Computed values

1. Cd$_4$MgO$_5$ in I$\bar{4}$: DFT-r2SCAN bulk elastic modulus 111 GPa
2. InNaSe$_2$ in R$\bar{3}$m: DFT-r2SCAN bulk elastic modulus 44 GPa
3. hexagonal Co$_{17}$Y$_2$: DFT-r2SCAN bulk elastic modulus 152 GPa
4. Ag2InGaS4 in I-4: DFT-r2SCAN bulk elastic modulus 63 GPa
5. AgLiSe in R$\bar{3}$m: r2SCAN+D4 bulk elastic modulus 49 GPa
6. CuBa$_2$Tl$_2$O$_6$ in Cmce: DFT-r2SCAN bulk elastic modulus 78 GPa
7. Al$_4$Au$_3$IrLa$_2$ in P$\bar{4}$m2: DFT-r2SCAN bulk elastic modulus 110 GPa
8. PtCoFeV in Pmmm: DFT-r2SCAN (remark: doubtful) bulk elastic modulus 185 GPa
9. natisite-type TiNa$_2$GeO$_5$: DFT-r2SCAN bulk elastic modulus 94 GPa
10. tetragonal Be$_{12}$Ti: r2SCANh bulk elastic modulus 131 GPa [measured: bulk modulus = 117 GPa]
11. C9H10NO9Tb in P-1: r2SCAN+rVV10 bulk elastic modulus 20 GPa
12. Sr$_2$AsH in P2$_1$/c: r2SCAN+rVV10 bulk elastic modulus 38 GPa
13. CoMn3O8 in P63mc: r2SCAN+U bulk elastic modulus 158 GPa
14. Mo$_2$Be$_4$CN$_4$ in R3m: DFT-r2SCAN bulk elastic modulus 271 GPa
15. Au$_2$InSb in Pmmm: DFT-PBEsol bulk elastic modulus 87 GPa
16. V$_6$NaO$_{15}$ in Cm: DFT-r2SCAN bulk elastic modulus 83 GPa
17. SnGa$_3$Ir$_4$La$_2$ in P$\bar{4}$m2: DFT-r2SCAN bulk elastic modulus 141 GPa
18. TlNa$_2$PBr$_6$ in R$\bar{3}$: MACE-MPA-0 (machine-learned potential) bulk elastic modulus 11 GPa
19. Ti5Mo in P-1: DFT-r2SCAN bulk elastic modulus 127 GPa
20. SnCdCu$_2$S$_2$Se$_2$ in Fmm2: DFT-PBEsol bulk elastic modulus 68 GPa
21. AgLa$_3$N$_3$ in P4/mmm: DFT-r2SCAN bulk elastic modulus 117 GPa
22. Ga$_3$Cu$_2$Zr$_2$ in Cmcm: DFT-r2SCAN bulk elastic modulus 130 GPa
23. tetragonal intermetallic Ni₆IrPd in P4/mmm, #123: DFT-r2SCAN bulk elastic modulus 222 GPa
24. BiGaPt$_2$Hf$_2$ in P$\bar{4}$m2: DFT-PBEsol bulk elastic modulus 148 GPa